Simulation summary

Formula & Space group & System & Theory & Remark & Result & observed \\
\hline
monoclinic As2Se3 & P21/c & interstitial Ni & r2SCAN+rVV10 with HSE06 band edges & further charges may be stable & ZPL (e⁻ capture at q = +1) 1.27 eV; reorganisation energy λ for electron capture by a centre of charge +1 0.88 eV & - \\
Cs2ThSe3 & C2/m & - & r2SCAN+rVV10 & - & energy above the convex hull 0.0 meV/atom; E_coh 4.49 eV atom⁻¹; density 5.43 g/cm3; energy of formation including the spin-orbit interaction -1.822 eV atom⁻¹ & - \\
defect chalcopyrite ZnGa2Te4 & - & - & r2SCAN+rVV10 & - & incompressibility 37 GPa & ZnGa2Te4 (alloy, I-42m): bulk modulus 39.8 GPa (295 K, diamond-anvil X-ray diffraction to 12.1 GPa) \\
K3PS3 & P213 & - & HSE06 & - & theoretical band gap 3.57 eV & - \\